| Formula | Symmetry | Case | Theory | Result | experimental value |
|---|---|---|---|---|---|
| MgMoO4 | No. 63 | neutral magnesium vacancy, supercell of 36 atoms | HSE06 | computed widest gap near the Fermi level 3.021 eV; computed gap between filled and empty levels 2.056 eV; net spin moment of the cell 2 μB; largest spin moment on one atom 0.567 μB | MgMoO4 (C2/m): optical gap = 4.97 eV (the energy at which the edge's Urbach tails converge, from 100 to 500 K, by optical absorption, on a single crystal) |
| La4CuAl3O12 | No. 14 | neutral oxygen vacancy, μ_O at the O-rich limit | r2SCAN | formation energy 1.55 eV | - |
| NbHgI4 | No. 12 | - | rev-vdW-DF2 | density of states within about 0.2 eV of the Fermi level 0.510 states/eV per atom | - |
| YCoIn4 | No. 63 | - | r2SCAN | volume 21.8 Å³/atom | - |